DFT results

ZrSe₅ (Cmcm); r²SCAN+rVV10; E_form: -0.8 eV per atom
AlI₂Cl₅ (Pmn2₁); r²SCAN+rVV10; E_form: -0.9 eV per atom
AsO₂ (C2/c); r²SCAN+rVV10; E_form: -1.2 eV per atom [experiment: As2O4 (phase not stated): formation enthalpy = -734.8 kJ/mol, or -1.269 eV/atom (298 K)]
MgNiB4 (Cmmm); r2SCAN meta-GGA; E_form: -0.2 eV per atom
BiCu₂YO₂Se₂ (Cmm2), Cmm2 order; DFT (PBEsol); E_form: -1.4 eV per atom
Pb6S2TeSe3 (Cm); MACE-MPA-0 (machine-learned potential); E_form: -0.5 eV per atom
GaZnPtIr (F4̄3m); r2SCAN meta-GGA; E_form: -0.5 eV per atom
InMgF₃ (Pm3̄m); r2SCAN meta-GGA; E_form: -3.0 eV per atom
Al₅AuMoTa (Pmm2); r²SCAN-L; E_form: -0.3 eV per atom
sulvanite NbCu₃Te₄; r²SCAN+rVV10; E_form: -0.3 eV per atom
PdNi₂PtLa₄ (Pmm2); r2SCAN meta-GGA; E_form: -0.7 eV per atom
NbZrHf₂N₄ (Pmmm); vdW-DF-cx (remark: doubtful: it includes the strain energy of another functional's geometry); E_form: -2.0 eV per atom
VTiCN (P4/nmm); MACE-MPA-0 (machine-learned potential); E_form: -1.1 eV per atom
Sc₀.₅Zr₀.₅Ir₃B₄ (P6₃/m), random alloy; r2SCAN meta-GGA; E_form: -0.6 eV per atom
Hg₃Mg₂S₅ (I4̄m2); r²SCAN+rVV10; E_form: -0.8 eV per atom
Sr₃Si₄ (P4₂/mnm); r2SCAN meta-GGA; E_form: -0.5 eV per atom
ZnAgCr₄Te₄Se₄ (Imm2); MS0 (remark: doubtful: it includes the strain energy of another functional's geometry); E_form: -0.5 eV per atom
Sc4RhAu2Ag (R-3m); SevenNet-0 (machine-learned potential); E_form: -0.7 eV per atom
GaY₂Si (P2₁/m); r2SCAN meta-GGA; E_form: -0.9 eV per atom
AgPdO₂ (R3̄m); r2SCAN meta-GGA (remark: doubtful); E_form: -0.3 eV per atom
ZnGa6Sn2 (C2/m); r2SCAN meta-GGA; E_form: 0.1 eV per atom
IrSc₂ (I4/mcm); DFT (PBEsol); E_form: -0.8 eV per atom
full-Heusler MnRu₂Si; rVV10; E_form: -0.4 eV per atom
AgGeSb (P213); HSE06 hybrid DFT; E_form: 0.3 eV per atom
Au2ZnGeS4 (I-42m); vdW-DF-cx; E_form: -0.2 eV per atom
Sn₂S (P6₃/mmc); r2SCAN meta-GGA; E_form: 0.0 eV per atom
PuPbNa₂Cl₈ (P2/m); r²SCAN+rVV10; E_form: -1.9 eV per atom
Ca3ScIn4 (P4/mmm); r2SCAN meta-GGA; E_form: -0.6 eV per atom
AlPO4 (C2); r2SCAN meta-GGA; E_form: -2.8 eV per atom [experiment: AlPO4 (P3221): formation enthalpy = -1734 kJ/mol (298.15 K, HF solution calorimetry of Juza et al.)]
RhRuY₄ (C2/c); r2SCAN meta-GGA; E_form: -0.5 eV per atom
InCoMg (Pmmm); r2SCAN meta-GGA; E_form: 0.1 eV per atom
Mo₃Hf₁₂C₁₄ (Cm), no spin; r2SCAN meta-GGA; E_form: -0.9 eV per atom